Within r2SCAN+rVV10, Cs2Ag2ThSe4 (space group C2/m) is found to have a cell volume per atom of 30.4 Å³ per atom.
C19H14NP (space group P-1) was studied in r2SCAN+rVV10, where its cell volume per atom equals 10.1 Å³ per atom.
Within HSE06+D3, AsAt3 (space group R-3) (at 3 GPa) is found to have a cell volume per atom of 34.6 Å³ per atom.
Ti6TaZn5 (space group Immm) was studied in r2SCAN, where its cell volume per atom equals 15.7 Å³ per atom.
Cs3Bi (space group P63/mmc) (spin-unpolarized) was studied in r2SCAN, where its cell volume per atom equals 58.9 Å³ per atom.
Within r2SCAN, SrZnOS (space group Pnma) is found to have a cell volume per atom of 19.5 Å³ per atom.
Within PET-OMat-S+D3(BJ) (machine-learned potential), 3R-MoSe2 (space group R3m) (ε_[0001] = +1%, uniaxial) is found to have a cell volume per atom of 19.9 Å³ per atom.
In the lab, BaF2 (Fm-3m) shows a volume of 19.86 Å³/atom (diffraction). frankdicksonite (BaF2) was studied in vdW-DF3-opt2, where its cell volume per atom equals 19.6 Å³ per atom.
Within PBEsol, Ag4SiGeS6 (space group Cm) is found to have a cell volume per atom of 21.1 Å³ per atom.
In experiments on Sr3Al2Sn2 (Immm), the volume is 31.21 Å³/atom (diffraction). Within r2SCAN, Sr3Al2Sn2 (space group Immm) is found to have a cell volume per atom of 31.9 Å³ per atom.
Lu6Se5 (space group C2/m) was studied in PET-OMat-S (machine-learned potential), where its cell volume per atom equals 23.6 Å³ per atom.
CuSnSb (space group F-43m) was studied in sX-LDA, where its cell volume per atom equals 22.8 Å³ per atom.
Within r2SCAN, Sr4GaSi3 (space group Pmm2) is found to have a cell volume per atom of 28.6 Å³ per atom.
Within LDA, PdV (space group Pm-3m) is found to have a cell volume per atom of 13.9 Å³ per atom.
La2Mg16Al (space group R3m) was studied in r2SCAN, where its cell volume per atom equals 24.3 Å³ per atom.
Pd2AgCu3 (space group P4/mmm) was studied in WC, where its cell volume per atom equals 13.4 Å³ per atom.